Simulation summary

* stillwellite-type strontium borophosphate: GW (G0W0@r2SCAN) theoretical bandgap energy 8.96 eV
* Sr2CuF6 (space group Cmce): r2SCAN elastic tensor component C11 137 GPa, elastic tensor component C12 53.9 GPa, elastic tensor component C13 53.8 GPa, elastic tensor component C22 105 GPa, elastic tensor component C23 50.4 GPa, elastic tensor component C33 105 GPa
* Cs3HClF (space group P2_1/m, #11): r2SCAN+rVV10 Vzz at the H nucleus 0.033 ×10²¹ V/m², ηQ(H) 0.66, magnitude of the H quadrupole coupling constant 0.0023 MHz, highest nuclear quadrupole resonance frequency of hydrogen 0.0021 MHz, Vzz at the Cl nucleus -0.98 ×10²¹ V/m², ηQ(Cl) 0.84
* Zn3Ga2Se6 (space group R3, #146): r2SCAN frequency of the highest polar LO mode 271 cm⁻¹
* Rb2CuCoBr6 (space group P-1, #2): r2SCAN+U+rVV10 valence band effective density of states Nv at 300 K 2.6e+19 cm^-3, energy separation to the next valence band of the same spin 0.34 eV, energy spacing ΔE between the α- and β-spin valence-band tops 0.24 eV
* Dy2MgSi2 (space group P4/mbm, #127): r2SCAN Vzz at the Mg nucleus -0.25 ×10²¹ V/m², ηQ(Mg) 0.00, magnitude of the Mg quadrupole coupling constant 1.19 MHz, highest nuclear quadrupole resonance frequency of magnesium 0.357 MHz, Vzz at the Si nucleus -2.60 ×10²¹ V/m², ηQ(Si) 0.82
* RbCu2Br3 (space group Cmcm, #63), free carriers (electrons): r2SCAN with spin–orbit coupling Seebeck coefficient (1e+18 cm⁻³ doping, 600 K) -442 μV/K, Seebeck coefficient (1e+19 cm⁻³ doping, 600 K) -249 μV/K, Seebeck coefficient (1e+20 cm⁻³ doping, 600 K) -91 μV/K
* LiIrS2 (space group R-3m): PBEsol frequency of the lowest Γ-point optical mode (negative values denote imaginary frequencies) 114.0 cm⁻¹
* Cs4IrO6 (space group R-3c, #167): HSE06 theoretical minimum direct energy gap 1.23 eV
* Zn2AlO2N (space group Cmc21), C on O's site, in equilibrium with the phases into which the crystal would decompose: r2SCAN with HSE06 band edges (remark: further charges may be stable) formation energy at the VBM for charge state +2 2.42 eV, formation energy at the VBM for charge state +1 3.68 eV, formation energy at the VBM for charge state 0 5.06 eV, formation energy at the VBM for charge state -1 7.33 eV
* antimonselite (antimony selenide), Sb-on-Se antisite (SbSe), on the 4c site with fractional coordinates (0.11, 0.25, 0.96): r2SCAN+rVV10 with HSE06 band edges (remark: The perfect crystal gains by a distortion that a defect or a carrier set off in another calculation, so it is probably unstable at 0 K, and these numbers are for the undistorted form) zero-phonon line (ZPL) for electron capture at q = 0 0.58 eV, lattice relaxation energy for electron capture by the 0 charge state 0.19 eV, average phonon energy ⟨ħω⟩ for electron trapping at a defect of charge 0 16 meV, luminescence band maximum for radiative capture of an electron by the defect with charge 0 0.39 eV
* Hf2ON2 (space group C2/m, #12): r2SCAN energy above the convex hull 70 meV atom⁻¹, crystal binding energy relative to isolated atoms 7.43 eV/atom, density 11.24 g cm⁻³, E_form (SOC) -2.396 eV/atom
* TiS2(0001) on a Na2Te(111) substrate: r2SCAN+rVV10 with HSE06 band edges valence band step from Na2Te to TiS2 -0.09 eV, conduction band step from Na2Te to TiS2 -2.19 eV
* ilmenite-type cobalt titanate: r2SCAN+rVV10 maximum site-projected spin moment 2.599 μB; vs measured: ordered moment 3.08 μB (for Co, at 1.5 K, by neutron diffraction, on a powder)
* In0.875Ga0.125As/In0.8125Al0.1875As0.8125P0.1875 on In0.875Al0.125As(001): HSE06 with spin–orbit coupling conduction band step from In0.875Ga0.125As to In0.8125Al0.1875As0.8125P0.1875 0.328 eV, valence band step from In0.8125Al0.1875As0.8125P0.1875 to In0.875Ga0.125As 0.144 eV, theoretical Eg(In0.875Ga0.125As) 0.338 eV, theoretical Eg(In0.8125Al0.1875As0.8125P0.1875) 0.810 eV
* PtSi3As2 (space group P1), Te on As's site, site 1a at 0.44 0.69 0.31: HSE06 (remark: further charges may be stable) (0/+1) thermodynamic transition level above the valence band edge 0.76 eV, (0/+1) thermodynamic transition level below the conduction band edge 0.00 eV